Task: estimate the HSE result for the (100) face of Zr₃SnO₈ (P-43m) (2 O termination above 2 Zr, from the bulk band edges).
Answer: E_vac − E_CBM 3.00 eV

Experimentally, SnO2 (Pbcn) has a band gap of 3.74 eV (film, optical transmission).
Q: What does r²SCAN give for alpha-PbO2-type SnO₂?
A: The calculated Eg is 2.07 eV.

Task: estimate the r²SCAN result for PdCu₂Zn₂ (Immm).
Answer: interband part of Im ε(ω) at a photon energy of 0.5 eV 66, interband part of Im ε(ω) at a photon energy of 0.75 eV 29, interband part of Im ε(ω) at a photon energy of 1 eV 20, interband part of Im ε(ω) at a photon energy of 1.25 eV 14, interband part of Im ε(ω) at a photon energy of 1.5 eV 8.9 and interband part of Im ε(ω) at a photon energy of 2 eV 7.4

Q: What does r²SCAN give for Cu₂CdGeSeS₃ (Cm)?
A: The rigidity modulus is 28 GPa and the E-modulus is 75 GPa.

Task: estimate the r2SCAN+rVV10 result for NaCaAcCl6 (P-31c).
Answer: average QTAIM charge of Na 0.90 e, average QTAIM charge of Ca 1.59 e, average QTAIM charge of Ac 2.27 e and average QTAIM charge of Cl -0.79 e

Task: estimate the PBEsol+DMFT result for VMoMnGe (F-43m) (remark: not the ground state).
Answer: max. long-lived d moment (PM state) 1.162 Bohr magnetons, maximum equal-time d-shell moment 2.303 Bohr magnetons and m*/m_band 1.917

Task: estimate the r²SCAN result for EuMn₄Al₈ (I4/mmm).
Answer: electric field gradient (EFG) Vzz at europium nuclei 6.46 ×10²¹ V/m², Eu-site field-gradient asymmetry parameter 0.00, Eu quadrupolar coupling constant CQ (absolute value) 141 MHz, highest zero-field quadrupole resonance frequency of the Eu nuclei 42.3 MHz, electric field gradient (EFG) Vzz at manganese nuclei -6.10 ×10²¹ V/m² and Mn-site field-gradient asymmetry parameter 0.14

Task: estimate the GGA-PBEsol result for a (110) film of Ta₄WMo (thickness of about 9 Å, with substitution of the outermost W by Fe).
Answer: E_vac − EF 4.53 eV